By experiment, one obtains for Fe3O4 (Fd-3m, 56 atoms per cell, 298 K, diffraction) a cell volume V of 593.7 Å³.